monoclinic Li3CuP3 (space group C2/m, #12); r²SCAN; ε_2 at 3 eV excluding the intraband (Drude) term: 5.7; ε_2 at 5 eV excluding the intraband (Drude) term: 10
orthorhombic CaAl4Se7 (space group Pmn21, #31); r2SCAN+rVV10; stiffness matrix element C44: 10.2 GPa; stiffness matrix element C55: 13.4 GPa; stiffness matrix element C66: 13.2 GPa
CsBe4As3 (space group P4/mmm), +1.5% uniaxial strain along [001]; HSE06; electron band mass: 0.35 m₀
MgZn4Se5 (space group P3m1); r²SCAN; E_form: -1.0 eV atom⁻¹
chalcopyrite CuBSe2, copper self-interstitial (Cu_i); r2SCAN with HSE06 band edges; (+/−) charge transition level above the VBM: 1.79 eV; (+/−) charge transition level below the CBM: 0.60 eV; (−/2−) charge transition level above the VBM: 2.25 eV; (−/2−) charge transition level below the CBM: 0.14 eV
monoclinic Li2WO3(TeO3) (space group P21/c, #14); r²SCAN; atomic volume: 12 Å3/atom; vs expt.: volume 12.21 Å³/atom (293 K, diffraction)
tetragonal Sc4Co3Ga (space group P4/mmm, #123); r²SCAN; product of resistivity and electron mean free path along the least favourable axis: 15.9 ×10⁻¹⁶ Ω m²; spin polarisation of the current: 76 %
rhombohedral AuScS2 (space group R-3m, #166), calculated at 300 K; r²SCAN; ω at 50% κ_ph accumulation: 42 cm⁻¹; ω at 90% κ_ph accumulation: 167 cm⁻¹
orthorhombic calcium monosilicide (CaSi) (space group P212121, #19); r2SCAN shifted to the HSE06 gap; long-wavelength refractive index: 4.04; electronic dielectric constant: 16.3; n(589 nm): 4.27; birefringence Δn at long wavelengths: 0.216; birefringence at a wavelength of 589 nm: 0.663; absorption threshold for vertical transitions at α = 1 μm⁻¹: 1.02 eV
Hf5BN4 (space group I4/m); r²SCAN; compression modulus: 255 GPa
tetragonal K2YbMgAs2 (space group P-4m2, #115); r2SCAN+rVV10; ΔE_hull: 16 meV/atom; cohesive energy per atom: 2.94 eV atom⁻¹; theoretical density: 4.05 g/cm3; formation energy per atom including spin-orbit coupling: -0.930 eV atom⁻¹
ZrOS (space group P213), interstitial Zr; r2SCAN with HSE06 band edges; PL FWHM (300 K, electron capture, initial charge +3): 0.31 eV
tetragonal CuPO3 (space group P42/mnm, #136); MACE-MPA-0 (machine-learned potential) (remark: without LO-TO splitting); highest phonon wavenumber at q = 0 (without LO–TO splitting): 1117 cm⁻¹
orthorhombic Y2Se2S (space group Cmcm, #63), electron carriers; HSE06 + spin-orbit coupling; peak relaxation-time-normalized power factor at 300 K: 3.2 ×10¹⁰ W/(m K² s); peak relaxation-time-normalized power factor at 600 K: 9.0 ×10¹⁰ W/(m K² s); peak relaxation-time-normalized power factor at 900 K: 16 ×10¹⁰ W/(m K² s)
cubic Cs2NaTbCl6 (space group Fm-3m, #225); r2SCAN+rVV10; stiffness matrix element C11: 51.4 GPa; stiffness matrix element C12: 11.2 GPa; stiffness matrix element C44: 11.2 GPa
hexagonal V2GaB (space group P63/mmc, #194); v2-sregTM; average DOS within approximately ±0.2 eV of the Fermi level: 0.359 states/eV per atom
orthorhombic Ge2SeS (space group Pmc21, #26), self-localized electron; r2SCAN+rVV10 (remark: no self-trapped carrier was found); trapping energy E_trap: 0.00 eV
monoclinic Li2MoO3(TeO3) (space group P21/c, #14); r²SCAN; one-dimensional rms displacement of Li atoms at 298 K: 0.127 angstrom; one-dimensional rms displacement of Mo atoms at 298 K: 0.081 angstrom; one-dimensional rms displacement of Te atoms at 298 K: 0.082 angstrom; one-dimensional rms displacement of O atoms at 298 K: 0.106 angstrom
PdP2O6 (space group Pmna); r²SCAN; first-order pressure coefficient of the electronic gap: 22.9 meV/GPa; theoretical volume deformation potential of the band gap a_V: -0.64 eV; theoretical hydrostatic deformation potential of the lowest direct gap (dE/d ln V): -1.19 eV; B: 28.0 GPa
monoclinic PtGa2Al8 (space group C2/m, #12); r²SCAN; unscreened Drude ħω_p: 5.97 eV; lowest unscreened intraband plasma energy over electric-field directions: 4.70 eV; energy of the lowest-lying plasmon: 15.24 eV; localised surface plasmon Q factor (−ε_1/ε_2) for 633 nm light: 0.56; solar absorptance α_s (opaque): 23 %; luminous transmittance of a 10 nm thick film: 10 %
chalcopyrite CdGeP2 (space group I-42d); PBEsol, with HSE06's band energies; p-type weighted mobility μ_p(m_d*/m_0)^(3/2): 110 cm²/(V s); in-plane hole mobility (ab plane of a tetragonal, trigonal or hexagonal crystal): 400 cm²/(V s)
PdZn5 (space group P-62m); r²SCAN; elastic shear modulus: 45.8 GPa; Young's modulus: 122 GPa; Poisson's ratio σ: 0.33; theoretical density: 8.62 g/cm3; B: 117 GPa; Ranganathan–Ostoja-Starzewski anisotropy index: 0.20
triclinic MgV4O8F4 (space group P1, #1); r2SCAN+U; stiffness matrix element C24: 17.3 GPa; stiffness matrix element C25: 17.9 GPa; stiffness matrix element C26: 6.2 GPa; stiffness matrix element C34: 15.3 GPa; stiffness matrix element C35: 12.6 GPa; stiffness matrix element C36: -5.2 GPa
trigonal Sc2WO6 (space group P321, #150); r²SCAN; maximum longitudinal piezoelectric coefficient e_33*: 0.29 C m⁻²; piezoelectric coefficient d_33 maximized over crystal orientation: 1.7 pC/N; largest piezoelectric shear constant d: 11.3 pC/N; hydrostatic piezoelectric strain coefficient (magnitude): 0.0 pC/N; maximum longitudinal piezoelectric voltage coefficient g_33*: 5.8 mV m/N; largest electromechanical coupling k_t²: 0.1 %